{"compound": "AuPd6Sb2", "space_group": "C2/m, No. 12", "method": "DFT-r2SCAN", "Pd 4d contribution to N(E_F) in states per eV per Pd atom": 0.32, "Au 5d contribution to N(E_F) in states per eV per Au atom": 0.12, "Sb 5s contribution to N(E_F) in states per eV per Sb atom": 0.17, "Sb 5p contribution to N(E_F) in states per eV per Sb atom": 0.40}
{"compound": "Co2FeGa0.75Si0.25", "space_group": "Fm-3m, No. 225", "system": "statistically disordered mixed crystal", "method": "DFT-r2SCAN", "mean atomic volume [A^3/atom]": 11.3}
{"compound": "Ta2Ba3O7", "space_group": "I4/mmm, No. 139", "system": "Y_Ta defect, 1 in 4", "method": "r2SCAN+SOC", "density of states N(E) averaged over approximately E_F ± 0.4 eV [states/eV per atom]": 0.244}
{"compound": "PdErSb", "space_group": "F-43m, No. 216", "method": "PET-OMat-S (machine-learned potential)", "mean atomic volume [A^3/atom]": 23.5}
{"compound": "Pr5C2Cl9", "space_group": "P-1", "method": "DFT-r2SCAN", "remark": "has imaginary modes", "optical permittivity ε_opt": 4.90, "refractive index (RI)": 2.21, "birefringence": 0.258, "sub-gap reflectivity R": 0.143, "electronic polarisability [Å³ per formula unit]": 52.7, "frequency of the highest polar LO mode [cm-1]": 1133}
{"compound": "RuS2", "space_group": "Pnnm", "method": "DFT-r2SCAN", "density of states effective mass for electrons [m0]": 0.58, "effective DOS N_c (T = 300 K) [per cm³]": 1.1e+19, "E_CB2 − E_CB1 [eV]": 1.23, "m_h* [m0]": 0.88, "DOS effective mass m*_DOS (holes) [m0]": 6.0, "N_V (300 K) [per cm³]": 3.7e+20}
{"compound": "iron uranate", "space_group": "Pca21, No. 29", "method": "r2SCAN+U", "mean atomic volume [A^3/atom]": 12.7, "measured": "FeUO4 (Pbcn): volume = 12.42 Å³/atom (diffraction)"}
{"compound": "AlFePu", "space_group": "C2/m, No. 12", "method": "DFT-r2SCAN", "unsigned on-site spin magnetic moment (Pu, w/ SOC) [Bohr magnetons]": 4.17, "unsigned on-site spin magnetic moment (Fe, w/ SOC) [Bohr magnetons]": 2.07, "net spin magnetic moment including spin–orbit interaction [μB per formula unit]": 3.25}
{"compound": "monoclinic LuNbO4(010) deposited on orthorhombic BiVO4(010)", "method": "r2SCAN+rVV10", "work of separation [J m⁻²]": 1.59, "minimum interfacial distance [angstrom]": 2.38, "interfacial dipole energy [eV]": 0.20}
{"compound": "SnAu2MgBa", "space_group": "I-4m2, No. 119", "method": "DFT-r2SCAN", "CIELAB lightness L*": 82, "a* value": -2, "b* value": 9, "CIELAB chroma C*": 9}
{"compound": "tetragonal Ba3SiO5(112)/monoclinic PbTi3O7(100) junction", "method": "r2SCAN+rVV10 with HSE06 band edges", "E_v(Ba3SiO5) - E_v(PbTi3O7) [eV]": 0.66, "E_c(Ba3SiO5) - E_c(PbTi3O7) [eV]": 2.31}
{"compound": "Sn3Rh2Si", "space_group": "Fmm2, No. 42", "method": "rev-vdW-DF2", "remark": "doubtful: it includes the strain energy of another functional's geometry", "enthalpy of formation [eV/atom]": -0.17}
{"compound": "Zn5Se4S", "space_group": "R3m, No. 160", "method": "DFT-r2SCAN", "remark": "without LO-TO splitting", "highest-frequency Γ mode without LO–TO splitting [cm-1]": 318}
{"compound": "SnMgLa2O6", "space_group": "R-3, No. 148", "system": "conduction-band electrons", "method": "r2SCAN + spin-orbit coupling", "peak relaxation-time-normalized power factor at 300 K [×10¹⁰ W/(m K² s)]": 7.2, "peak relaxation-time-normalized power factor at 600 K [×10¹⁰ W/(m K² s)]": 13, "peak relaxation-time-normalized power factor at 900 K [×10¹⁰ W/(m K² s)]": 11}
{"compound": "PdGaSb", "space_group": "F-43m", "method": "DFT-r2SCAN", "mean Bader charge on palladium atoms [e]": -0.70, "mean Bader charge on gallium atoms [e]": 0.46, "mean Bader charge on antimony atoms [e]": 0.23}
{"compound": "FePd3", "space_group": "P63/mmc", "method": "DFT-r2SCAN", "450 nm reflectance [%]": 63, "550 nm reflectance [%]": 67, "633 nm reflectance [%]": 67, "650 nm reflectance [%]": 67}
{"compound": "AlInZnSe4", "space_group": "I-4, No. 82", "method": "r2SCAN+rVV10", "mean atomic volume [A^3/atom]": 25.2}
{"compound": "Au3AgFr4S4", "space_group": "C2/m, No. 12", "method": "DFT-PBEsol", "mean atomic volume [A^3/atom]": 34.3}
{"compound": "iridium triarsenide", "space_group": "Im-3, No. 204", "method": "rev-vdW-DF2", "elastic stiffness c33 [GPa]": 259, "elastic stiffness c44 [GPa]": 80.6, "elastic stiffness c66 [GPa]": 80.6}
{"compound": "CuPdMg", "space_group": "Cm, No. 8", "method": "DFT-r2SCAN", "interband imaginary permittivity ε″ at 0.5 eV": 53, "interband imaginary permittivity ε″ at 0.75 eV": 41, "interband imaginary permittivity ε″ at 1 eV": 30, "interband imaginary permittivity ε″ at 1.25 eV": 19, "interband imaginary permittivity ε″ at 1.5 eV": 14, "interband imaginary permittivity ε″ at 2 eV": 12}
{"compound": "Ti2ZrZn3N6", "space_group": "P31m, No. 157", "method": "r2SCANh", "theoretical minimum direct band gap [eV]": 2.70, "bandgap calculated with spin–orbit coupling (SOC) [eV]": 2.39, "ρ_calc [g/cm³]": 5.82, "formation energy with respect to competing phases [meV/atom]": 42}
{"compound": "S4Br2O15", "space_group": "P1, No. 1", "method": "r2SCAN+rVV10", "energy above hull (E_hull) [meV/atom]": 37, "cohesive energy (E_coh) [eV/atom]": 3.62, "ρ_calc [g/cm³]": 3.06}
{"compound": "AlSc3N4", "space_group": "R-3m, No. 166", "method": "DFT-PBEsol", "lattice parameter a [angstrom]": 3.097, "lattice parameter c [angstrom]": 30.16, "ρ_calc [g/cm³]": 4.333, "⟨d_NN⟩ [angstrom]": 2.174}
{"compound": "Ag2SrSe2", "space_group": "P-3m1, No. 164", "method": "r2SCAN+rVV10 and r2SCAN", "strongest infrared line wavenumber [cm-1]": 140, "integrated intensity of the strongest infrared absorption band [km/mol]": 448, "total integrated IR intensity [km/mol]": 756, "frequency of the highest polar LO mode [cm-1]": 191}